Formula & Space group & Case & experimental value & Theory & V/N [Å³/atom] \\
\hline
hexagonal NbRu₄Mo & P6̄m2 & - & - & rMS-RPBEl & 14.6 \\
hexagonal NiCN₂ & P6₃/mmc & - & volume 9.98 Å³/atom (293 K, diffraction) & r2SCAN & 9.8 \\
tetragonal AgBS₂ & I4̄2d & - & - & r2SCANh & 16.1 \\
orthorhombic Cd₅(SH)₂S₃BrCl & Cmc2₁ & - & - & HSE06+D3 & 23.6 \\
monoclinic Sr₂TaNbO₇ & Cm & - & - & PBEsol & 17.6 \\
Hf2GaN & R3m & at 10 GPa & - & SCAN & 14.3 \\
CaZn2As2 & P-3m1 & - & volume 21.03 Å³/atom (diffraction) & PET-OMAD-S (machine-learned potential) & 20.4 \\
cubic YCu & Pm3̄m & - & - & vdW-DF-cx & 20.4 \\
beta-SrCN₂ & R3̄m & - & volume 17.12 Å³/atom (293 K, diffraction) & HSE06+D3 & 16.8 \\
Ir2SnGe & Pbcm & 2 + 2 superlattice & - & r2SCAN & 17.6 \\
orthorhombic HfIr & Pmma & - & - & AM05 & 16.9 \\
tetragonal YVSn & P4/nmm & - & - & r2SCAN & 23.4 \\